Computed values

Q: What does revTPSS give for Cd2SSe (P3m1)?
A: The calculated energy band gap is 0.88 eV.

Q: What does r2SCAN give for yttrium sulphate (C222)?
A: The static εr is 7.0.

Q: What does r2SCAN give for Ca2FeReO6 (P21/c)?
A: The density is 6.09 g/cc, the ΔE vs. competing phases is -34 meV/atom, the cohesive energy of the solid is 5.77 eV/atom and the total density of states (TDOS) at EF is 0.34 per eV per atom.

Q: What does r2SCAN give for MnThN2 (manganese thorium nitride) (P4/mmm)?
A: The largest site-resolved magnetic moment is 2.60 μ_B, the μ_0M_s is 0.00 T, the abs((N_↑ − N_↓)/(N_↑ + N_↓)) at EF is 0.0 % and the energy gain of the FM state over the most stable alternative spin configuration is -148 meV per magnetic atom.

Q: What does r2SCAN give for Li2HgS2 (lithium mercury sulfide) (I4/mmm)?
A: The density is 3.49 g/cc, the ΔE vs. competing phases is 25 meV/atom and the cohesive energy of the solid is 2.88 eV/atom.

Task: estimate the PBEsol result for rocksalt hafnium(IV) carbide (Fm-3m) (+1% isotropic strain within the (110) plane).
Answer: dimensionless electron–phonon coupling λel-ph 0.182 and electronic mean free path ℓ at 300 K 22.77 nm

Q: What does r²SCAN+rVV10 give for CaZr2S3 (calcium zirconium sulfide) (P-3m1)?
A: The width of the photon-energy range with indefinite permittivity is 0.68 eV, the CIELAB chroma C*ab is 3, the CIE 1976 lightness (L*) is 76, the CIE a* is 0.00, the b* (yellowness/blueness) is -3 and the lowest plasma energy Ep over electric-field directions is 1.90 eV.

Task: estimate the PET-OMat-S+D3(BJ) (machine-learned potential) result for a two-dimensional (2D) nanosheet of SnPtS4 (tin platinum sulfide) (P2/m) (2 monolayers).
Answer: cleavage energy 0.44 J m-2

Q: What does optB88-vdW give for rocksalt strontium monoselenide?
A: The cell volume per atom is 30.7 Å3/atom.
Measurements on it find a volume of 30.23 Å³/atom (diffraction).

Task: estimate the PBEsol+D3(BJ) result for a two-dimensional (2D) nanosheet of BiSbSe2Te (180°-twisted bilayer, Se-on-Se stacking).
Answer: interlayer binding energy of the bilayer 0.372 J m-2

Q: What does r2SCAN give for Fe2MnAl (Fm-3m)?
A: The density is 6.47 g/cc, the cohesive energy of the solid is 4.05 eV/atom and the total density of states (TDOS) at EF is 0.81 per eV per atom.

Q: What does r2SCAN give for Li3NiNCl (P-6m2)?
A: The cell volume per atom is 22.1 Å3/atom.

Task: estimate the r2SCAN result for TiGeO4 (P-42_1m) (fixed SnGeO4 cell).
Answer: effective mass of electrons 1.71 m_0

Task: estimate the r²SCAN+rVV10 result for KSi2N3 (P2_1/c).
Answer: cell volume per atom 11.8 Å3/atom

Task: estimate the vdW-DF3-opt2 result for Sr3CdCl8 (R-3m).
Answer: ΔEf -2.27 eV/atom

Q: What does r²SCAN+U+rVV10 give for tungsten(III) fluoride (Pm-3m)?
A: The density is 5.71 g/cc.

Task: estimate the PBE result for WRu2In intermetallic (Fm-3m).
Answer: ΔEf 0.16 eV/atom

Task: estimate the PBEsol result for ordered LiZnAs0.5P0.5 (P-4m2).
Answer: density 4.314 g/cc, mean nearest-neighbor separation 2.486 Å, mean separation ⟨d⟩ between phosphorus and its 8 closest neighbors 2.481 Å and mean separation ⟨d⟩ between arsenic and its 8 closest neighbors 2.523 Å

Q: What does PET-OMat-S+D3(BJ) (machine-learned potential) give for CdHgAsBr (R3m)?
A: The single-crystal elastic constant C11 is 49.32 GPa, the single-crystal elastic constant C12 is 41.96 GPa, the single-crystal elastic constant C13 is 16.64 GPa, the single-crystal elastic constant C33 is 49.38 GPa and the single-crystal elastic constant C44 is 1.40 GPa.

Task: estimate the PBEsol result for Co2ZrSi2 (I4/mmm) (at 10 GPa).
Answer: cell volume per atom 12.6 Å3/atom

Q: What does r²SCANh give for Tl2HfTeO6 (Fm-3m)?
A: The calculated energy band gap is 2.02 eV.

Task: estimate the PBE result for B2 YMg (Pm-3m).
Answer: ΔEf -0.11 eV/atom
In the lab, YMg (Pm-3m) shows a formation enthalpy of -25.2 kJ/mol (powder).

Task: estimate the PBE result for fluorite-type cobalt disilicide (Fm-3m) (2 GPa).
Answer: density of electronic states g(E) within roughly 0.2 eV on either side of the Fermi level 0.351 states/eV per atom and average Fermi velocity 7.283 10⁵ m/s

Q: What does GLLB-SC give for ordered Zn0.5Hg0.5S0.5Se0.5 (P3m1)?
A: The hole effective mass mh* harmonically averaged over directions is 0.210 m_0.

Task: estimate the PBEsol result for Cs4UO5 (cesium uranium oxide) (I4/m).
Answer: magnetic moment per atom 0.00 μ_B/atom

Q: What does HSE06+D3 give for bismuth zinc titanate (Pm)?
A: The ΔEf is -1.84 eV/atom.

Task: estimate the PBEsol-1/2 result for BT2 (C2/m).
Answer: difference between the minimum direct gap and the fundamental gap in PBEsol-1/2 0.50 eV

Task: estimate the PBEsol result for hawleyite (cadmium(II) sulfide).
Answer: effective mass of electrons 0.11 m_0
Measurements on CdS (P63mc) find an electron mass of 0.2 m_e (at Γ).

Q: What does r²SCAN, for the best-conducting or the mean polarisation give for Lu3CuC4 (lutetium copper carbide) (Immm)?
A: The lowest plasmon energy for the electric field along the most conductive direction or averaged over directions is 17.63 eV.

Task: estimate the G0W0 with the Bethe-Salpeter equation (from r²SCAN) result for Cs2(NO3)F (Cm).
Answer: calculated optical gap E_opt from G_0W_0 plus the Bethe-Salpeter equation 3.42 eV, lowest zero-momentum exciton energy EX (G0W0/BSE) 3.42 eV and calculated binding energy of the exciton associated with the optical gap 4.48 eV

Q: What does DD-r²SCANH with spin-orbit coupling give for Ac2MgSnO6 (actinium magnesium tin oxide) (R-3)?
A: The DD-r2SCANH minimum direct gap minus fundamental gap is 0.12 eV.

Q: What does PBEsol give for c-boron nitride (-3% axial strain along [110] at fixed cross-section)?
A: The strain energy per atom is 16.75 meV/atom and the uniaxial stress (+ tensile, − compressive) is -31.24 GPa.